DFT results

Formula  Symmetry  Case  Theory  Remark  Phonon-limited resistivity at 300 K [μΩ cm]  experimental value
PtCoO2 delafossite  -  +4.5% biaxial strain in the (0001) plane  GGA-PBEsol  doubtful  5.2  unstrained PtCoO2 (delafossite 3R, R-3m): resistivity 1.8 μΩ cm (single crystal, in the basal plane, 295 K, electrical transport)
α-diplatinum silicide  -  +2.25% uniaxial strain along [100], other dimensions held  GGA-PBEsol  -  4.7  Pt2Si (I4/mmm): resistivity 35.2 μΩ cm (film, 295 K, four-point probe)
Th2PPo  R-3m, #166  -  GGA-PBEsol  -  26.6  -
RuRhAl2  P4/mmm  1 + 1 superlattice  GGA-PBEsol  -  6.4  -